Computed values

ZrCoGe3 [Cmmm] was studied in r²SCAN, where its mean imaginary part of the interband dielectric function from 800 to 2500 nm equals 24.
Within r²SCAN+rVV10 with HSE06 band edges, a BaGeF6(11-20) [R-3m]/AlSb(100) [F-43m] stack is found to have a valence-band edge of BaGeF6 above that of AlSb of -7.16 eV and a conduction-band edge of BaGeF6 above that of AlSb of -0.16 eV.
Sb on Si's site in α-Si3N4 [P31c] (site 6c at 0.08 0.51 0, in the growth that favours it most) was studied in r²SCAN with HSE06 band edges, where its formation energy E_f of the defect with charge +1 for a Fermi level at the top of the valence band equals 1.92 eV, its formation energy E_f of the defect with charge 0 for a Fermi level at the top of the valence band equals 5.43 eV, its formation energy E_f of the defect with charge -1 for a Fermi level at the top of the valence band equals 8.17 eV, its formation energy E_f of the defect with charge -2 for a Fermi level at the top of the valence band equals 13.64 eV and its formation energy E_f of the defect with charge -3 for a Fermi level at the top of the valence band equals 19.63 eV.
Within r²SCAN, FeNiPt4 [Cmmm] is found to have a magnitude of the Fe spin magnetic moment with spin-orbit coupling of 3.46 μB, a magnitude of the Ni spin magnetic moment with spin-orbit coupling of 1.05 μB, a magnitude of the Pt spin magnetic moment with spin-orbit coupling of 0.37 μB and a net spin moment with SOC of 5.79 μB per formula unit.
Al5In3Se8 [Cm] was studied in PET-OMat-S (machine-learned potential) (remark: doubtful: it includes the strain energy of another functional's geometry), where its E_form equals -0.63 eV/atom.
Within r²SCAN with HSE06's opening, a-SiO2/largely crystalline HfO2 with an oxide layer holding 3.6×10¹⁴ Bi cations per cm² (remark: a learned potential made the glass; this method failed its lab check) is found to have a calculated band gap of the slab of 4.442 eV.
Experiment gives Ag3PS4 (Pmn21) a volume of 21.32 Å³/atom (diffraction). Within LDA, Ag3PS4 [I-42m] is found to have a cell volume per atom of 20.4 Å³/atom.
Within r²SCAN shifted to the HSE06 gap, LiTl3Mo2O8 [P63mc] is found to have a RI (long-wavelength limit) of 2.09, a high-frequency dielectric constant of 4.35, a 589 nm refractive index of 2.15, a long-wavelength birefringence of 0.006, a birefringence Δn at 589 nm of 0.004 and an Abbe number Vd of 23.
Within r²SCAN+U+rVV10 shifted to the HSE06 gap, CsLaMnCl6 [P312] is found to have a threshold energy for direct absorption of 1 per micrometer of 5.36 eV, a calculated onset–gap separation (E_onset − E_gap) of 0.04 eV, a threshold energy for direct absorption of 10 per micrometer of 6.47 eV, an absorption coefficient at 589 nm from direct transitions of 0.00 per μm and a limiting efficiency of a 0.5-micrometre-thick solar cell based on the direct absorption spectrum of 0.0 %.
Within r²SCAN+rVV10, KGeAs [P63mc] is found to have a ΔE_hull of 25 meV atom⁻¹, a cohesive energy Ec of 3.09 eV/atom and a ρ_calc of 3.86 g cm⁻³.
Within HSE06, orthorhombic Ti3Sn (at 8 GPa) is found to have a calculated bandgap energy of 0.00 eV.
Within r²SCAN, Fe4CoSiB2 [I4/mcm] is found to have a G-modulus of 110 GPa, a Young's modulus E of 280 GPa, a Poisson's ratio of 0.28, a ρ_calc of 7.11 g cm⁻³, a bulk modulus under hydrostatic loading of 207 GPa and an A^U of 0.44.
Within r²SCAN, La2CoNi3Sb4 [P-4m2] is found to have a magnitude of the Co spin magnetic moment with spin-orbit coupling of 1.60 μB.
Within r²SCAN-L, CsSrCaO6Br [R3] (remark: doubtful) is found to have an orientationally averaged effective hole mass (harmonic average) of 3.830 m₀.
the ordered Cd0.125Zn0.875O(10-10) surface [P3m1] (sites: 1) was studied in the study of adsorption in the RPA (on RPBE's orbitals and r²SCAN's structures), where its H adsorption energy (RPA) equals -0.21 eV.
GdMoO4Cl [C2/m] (at 300 K) was studied in r²SCAN, where its median mean free path of heat carriers equals 15 nm, its median speed of heat-carrying phonons equals 2.6 km s⁻¹ and its median lifetime of heat-carrying phonons equals 4.8 ps.
the Y4Pt9Al24(100) surface [Amm2] was studied in the study of adsorption in HSE06 (starting from r²SCAN's structures) (remark: on one of two sides that nearly tie), where its ΔE_ads(CO) at the HSE06 level equals -0.67 eV.
FeTaNbO6 [P42nm] was studied in r²SCAN+U, where its electric field gradient Vzz at Fe equals 17.4 ×10²¹ V/m², its electric field gradient asymmetry η at the iron nucleus equals 0.31, its electric field gradient Vzz at Ta equals 6.94 ×10²¹ V/m², its electric field gradient asymmetry η at the tantalum nucleus equals 0.18, its magnitude of CQ(Ta) equals 532 MHz and its highest NQR transition frequency for Ta equals 114 MHz.
Within WC, Cu5Ag4 [I4/m] is found to have a mean density of states in a window of roughly ±0.2 eV centred on EF of 0.311 states/eV per atom.
Within r²SCAN shifted to the HSE06 gap, thiogallate-type CdAl2S4 is found to have a RI (long-wavelength limit) of 2.17, a high-frequency dielectric constant of 4.69, a 589 nm refractive index of 2.24, a long-wavelength birefringence of 0.023, a birefringence Δn at 589 nm of 0.025 and an Abbe number Vd of 22.
Within r²SCAN, LaMg3Pt [P21/m] is found to have a 5d-projected local density of states at the Fermi level per eV per lanthanum atom of 0.85, a 4f-projected local density of states at the Fermi level per eV per lanthanum atom of 0.10 and a 5d-projected local density of states at the Fermi level per eV per platinum atom of 0.12.
SrRh2H7 [I4/mmm] was studied in r²SCAN, where its G-modulus equals 18 GPa and its Young's modulus E equals 46 GPa.
Within r²SCAN, LaY3Sc4O12 [Pm] is found to have an elastic tensor component C11 of 298 GPa, an elastic tensor component C12 of 114 GPa, an elastic tensor component C13 of 128 GPa, an elastic tensor component C22 of 246 GPa, an elastic tensor component C23 of 120 GPa and an elastic tensor component C33 of 323 GPa.
Within vdW-DF, SrAuAs [P-6m2] is found to have a cell volume per atom of 27.2 Å³/atom.